| Formula | Space group | lab value | Method | Remark | Formation energy [eV per atom] |
|---|---|---|---|---|---|
| BaCaNb2B8 | Immm | - | r2SCAN+SOC | - | -0.42 |
| ordered TiWGe₀.₅Si₀.₅ | #99 | - | hybrid DFT (HSE06) | - | -0.37 |
| Mn4CoGe | Cmmm | - | hybrid DFT (HSE06) | doubtful | -0.07 |
| Ag2 Au1 In1 | #119 | - | DFT (r2SCAN) | - | -0.12 |
| As1 Ba2 In1 O6 | #225 | - | LAK | - | -2.34 |
| Ag2CuRhCl6 | P1 | - | r2SCAN+rVV10 | - | -0.76 |
| Al6 As1 N2 P3 | #156 | - | r2SCAN+SOC | - | -0.68 |
| Ag1 Cu1 Sn1 | #129 | - | DFT-PBEsol | - | 0.12 |
| Cu2 O5 Y2 | #33 | formation enthalpy = -2210 kJ/mol, or -2.545 eV/atom (powder, 298.15 K) | r2SCAN+U | - | -2.54 |
| Ga3 Mg1 Sc4 | #166 | - | DFT (r2SCAN) | - | -0.54 |
| La2Rh3Al5 | Ibam | - | DFT (r2SCAN) | - | -0.84 |
| B2 Nd3 Ni13 | #191 | - | DFT (r2SCAN) | - | -0.34 |